First-principles data

Compound & Space group & System & Functional & Remark & Result & lab value \\
\hline
K$_2$VCl$_6$ & Pnnm & - & r2SCAN+U+rVV10 shifted to the HSE06 gap & - & n(0) 1.92; high-frequency relative permittivity 3.68; real part of the complex refractive index at 589 nm 2.04; Δn(λ → ∞) 0.083; birefringence Δn at 589 nm 0.123; lowest photon energy with direct absorption coefficient α$_{dir}$ ≥ 1 μm⁻¹ 2.71 eV & - \\
Ni/InAlP$_2$(001) Schottky contact & - & - & r2SCAN & - & interfacial energy γ -0.0610 J m⁻² & - \\
TlMoO$_2$(PO$_4$) & Fddd & (111) slab, O-terminated, with O and TlO beneath, from the bulk band edges & r2SCAN & - & CBM depth below vacuum 4.9 eV & - \\
KTaI$_6$ & F$\bar{4}$3m & - & r2SCAN+rVV10 & - & energy above the convex hull 60 meV/atom; cohesive energy 3.01 eV per atom; crystallographic density D$_x$ 4.56 g/cm3; formation energy per atom including spin-orbit coupling -0.751 eV per atom & - \\
GeS2 & P42/nmc & - & r2SCAN & - & median optical transition energy E$_{med}$ 6.346 eV & - \\
FeVSe2 & P21/c & - & r2SCAN+rVV10 & - & V$_{zz}$ at the Fe nucleus 5.37 ×10²¹ V/m²; quadrupole asymmetry parameter for iron 0.43; V$_{zz}$ at the V nucleus -4.03 ×10²¹ V/m²; quadrupole asymmetry parameter for vanadium 0.90; V quadrupolar coupling constant C$_Q$ (absolute value) 5.07 MHz; position of the highest-frequency peak in the vanadium NQR spectrum 0.992 MHz & - \\
PtSe$_2$(0001) [P$\bar{3}$m1]/YGe(001) [Cmcm] interface & - & - & r2SCAN+rVV10 & - & work of separation W$_{sep}$ 0.91 J m⁻²; shortest film–substrate distance 2.42 angstrom; work function of PtSe$_2$ minus that of YGe 1.68 eV & - \\
(001)-oriented EuPdCd surface & Pnma & Eu-terminated, with Pd beneath & r2SCAN & - & mean tensile surface stress (τ$_{11}$ + τ$_{22}$)/2 0.5 N/m & - \\
Sr$_3$Ga$_3$Ge$_2$NbO$_{14}$ & P321 & - & r2SCAN & - & ⟨V$_{Bader}$⟩(Sr) 17.2 Å³; ⟨V$_{Bader}$⟩(Ga) 8.2 Å³; ⟨V$_{Bader}$⟩(Ge) 8.2 Å³; ⟨V$_{Bader}$⟩(Nb) 8.8 Å³; ⟨V$_{Bader}$⟩(O) 15.1 Å³ & - \\
Rb$_3$H$_6$TeO$_6$Cl$_3$ & R$\bar{3}$c & - & r2SCAN & has imaginary modes & maximum imaginary frequency in the phonon spectrum (given as negative) -15 cm^-1; highest lattice vibrational frequency 3443 cm^-1; frequency of the highest longitudinal optical (LO) mode at the Γ point 3441 cm^-1 & - \\
SrCr$_6$S$_8$ & R$\bar{3}$ & - & r2SCAN & - & shortest Cr–S bond length 2.33 angstrom; shortest Sr–S bond length 2.91 angstrom & - \\
Cu$_6$CrO$_8$ & Fm$\bar{3}$m & - & r2SCAN+U & - & crystallographic density D$_x$ 5.07 g/cm3; E$_{hull}$ (compound itself excluded from the hull) 118 meV/atom & - \\
Li$_3$TaO$_4$ & I$\bar{4}$3m & - & evGW0@r2SCAN & - & computed smallest valence-to-conduction band gap at the same k-point 7.320 eV & Li3TaO4 (alloy, Fm-3m): smallest direct gap 4.95 eV (diffuse reflectance) \\
ScZn2SbO6 & R3 & - & LDA & - & mean atomic volume 11 Å³ per atom & - \\
TbMn2 & Cmcm & - & r2SCAN & - & elastic constant C$_{11}$ 119 GPa; elastic constant C$_{12}$ 29.4 GPa; elastic constant C$_{13}$ 15.8 GPa; elastic constant C$_{22}$ 98.8 GPa; elastic constant C$_{23}$ 27.1 GPa; elastic constant C$_{33}$ 121 GPa & - \\
Dy$_2$Te$_4$O$_{11}$ & C2/c & - & r2SCAN & 4f levels left out & energy above the convex hull 0.0 meV/atom; crystallographic density D$_x$ 6.82 g/cm3; formation energy per atom including spin-orbit coupling -1.997 eV per atom & - \\